First-principles data

AuLaBaTe$_{3}$ [P2$_{1}$/m] was studied in PET-OMAD-S (machine-learned potential), where its Hill-averaged shear modulus G$_{H}$ equals 13.53 GPa, its Young's modulus (Voigt–Reuss–Hill average) equals 35.65 GPa, its VRH Poisson's ratio equals 0.318, its v$_{L}$ (polycrystal) equals 2.719 km s⁻¹, its v$_{t}$ (polycrystal) equals 1.406 km s⁻¹ and its θ$_{D}$ from elastic constants equals 143.8 K.

Within r²SCAN, Sc2Rh4ZnIn [P4/mmm] is found to have an ε$_{1}$ at 633 nm of -5.1 and an imaginary part of the dielectric constant at a wavelength of 633 nm of 16.

Np$_{2}$OF$_{8}$ [Immm] was studied in r²SCAN+rVV10, where its V/N equals 17.4 Å³ per atom.

Within a learned potential, at 300 K with vibrations, on a structure that the potential relaxed and DFT didn't, TaCr$_{2}$Y$_{4}$SbO$_{14}$ [C2/m] is found to have a MLIP atomic volume at 300 K with phonon contributions of 12.00 Å³ per atom.

wurtzite indium monoarsenide [P6$_{3}$mc] (+2% [11$\bar{2}$0] uniaxial strain) was studied in LDA, where its V/N equals 27.7 Å³ per atom. Experiment gives unstrained InAs (F-43m) a volume of 27.79 Å³/atom (diffraction).

A Sc monovacancy in ScYSe$_{3}$ [C2/m] (Wyckoff 2d, x = 0, y = 0.5, z = 0.5, most favourable chemical potentials for this defect) was studied in r²SCAN+rVV10 with HSE06 band edges (remark: further charges may be stable), where its defect formation energy E^f for a mid-gap Fermi level equals 1.41 eV.

beryllium dibromide [Ibam] was studied in r²SCANh, where its formation energy per atom equals -1.19 eV/atom. Measurements on it find a formation enthalpy of -88.4 kcal/mol (298 K).

Cu$_{3}$V [Fm$\bar{3}$m] was studied in PBEsol+DMFT, where its highest long-lived on-site d-electron moment in the paramagnetic (PM) phase equals 1.498 Bohr magnetons, its largest unscreened (instantaneous) d-shell local moment equals 2.514 Bohr magnetons and its mass enhancement m*/m equals 2.292.